Computed values

r²SCAN gives In6YLa (P4/mmm) a ΔE_f of -0.6 eV per atom.
r2SCAN+U gives NiY2F8 (C2/m) a ΔE_f of -3.9 eV per atom.
BEEF-vdW gives Mn3Mg2O8 (P63mc) a ΔE_f of -2.1 eV per atom.
rVV10 predicts that BaHgS2 (Pmc21) has a ΔE_f of -1.2 eV per atom.
r²SCAN gives CaAg4P2 (R-3m) a ΔE_f of -0.3 eV per atom.
r²SCAN predicts that Au3La2 (Cmcm) has a ΔE_f of -0.9 eV per atom.
r2SCAN+rVV10 predicts that Bi2AgCa (P4/nmm) has a ΔE_f of -0.4 eV per atom.
r²SCAN gives Hf4CuC2 (Cmcm) a ΔE_f of -0.7 eV per atom.
r²SCAN predicts that Ir4RhTi5 (P4/mmm) has a ΔE_f of -0.9 eV per atom.
r²SCAN predicts that Zn3Ti2Si (Cmcm) has a ΔE_f of -0.4 eV per atom.
r²SCAN predicts that Au2Pd3Ba (P6/mmm) has a ΔE_f of -0.5 eV per atom.
r²SCAN gives OsBiBaO6 (P312) a ΔE_f of -1.6 eV per atom.
rev-vdW-DF2 gives PtRu5 (P-6m2) a ΔE_f of 0.0 eV per atom.
r²SCAN predicts that PbSc2Se4O12 (P1) has a ΔE_f of -1.7 eV per atom.
r²SCAN predicts that CuBe2 (Fd-3m) has a ΔE_f of -0.1 eV per atom.
r²SCAN gives AgCu2La2 (Immm) a ΔE_f of -0.2 eV per atom.
r²SCAN predicts that SnSO3 (P21/m) has a ΔE_f of -1.3 eV per atom.
HSE predicts that Pt2NiCo (P-1) (remark: doubtful: it includes the strain energy of another functional's geometry) has a ΔE_f of -0.3 eV per atom.
GGA-PBEsol predicts that ZnPt3Ca2 (R-3m) has a ΔE_f of -0.9 eV per atom.
r²SCAN gives La6PtZn5 (Cmmm) a ΔE_f of -0.5 eV per atom.
GGA-PBEsol predicts that InScO3 (P63/mmc) has a ΔE_f of -2.6 eV per atom.
r²SCAN predicts that Pd8MnSb2 (Imm2) has a ΔE_f of -0.4 eV per atom.
r²SCAN predicts that CaLaPdZn (F-43m) has a ΔE_f of -0.5 eV per atom.
r2SCAN+rVV10 gives Pu2SeCl2 (R-3m) a ΔE_f of -2.1 eV per atom.
r²SCAN predicts that HfPt3Zn2 (P4/mmm) (remark: doubtful: it relaxed to a cell whose proportions differ from the given one's by over 8%) has a ΔE_f of -0.8 eV per atom.
r²SCAN gives CrPaO5 (Pbcm) a ΔE_f of -2.9 eV per atom.
r²SCAN gives MgO4 (P2/m) (remark: doubtful: a missing or small moment may come from starting with too little spin, or none) a ΔE_f of -0.8 eV per atom.
In the lab, Sn2Pd (I41/acd) shows a formation enthalpy of -150 kJ/mol (at 300 K, by direct drop calorimetry). MACE-MPA-0 (a learned potential that was trained on PBE), at its own relaxed structure and not DFT's predicts that alpha-Sn2Pd has a ΔE_f of -0.4 eV per atom.
r²SCAN gives Ti3MoCN3 (R3m) a ΔE_f of -1.4 eV per atom.
r2SCAN+D3(BJ) predicts that LaCaSi2 (Cmcm) has a ΔE_f of -0.7 eV per atom.
GGA-PBEsol gives ordered GaMo0.5W0.5O4F (P-4m2) a ΔE_f of -2.1 eV per atom.
Experimentally, KNO2 (rhombic) has a formation enthalpy of -88.39 kcal/mol (298 K). RPA@r2SCAN predicts that potassium nitrite (KNO2) (C2) (remark: doubtful: it includes the strain energy of another functional's geometry) has a ΔE_f of -1.0 eV per atom.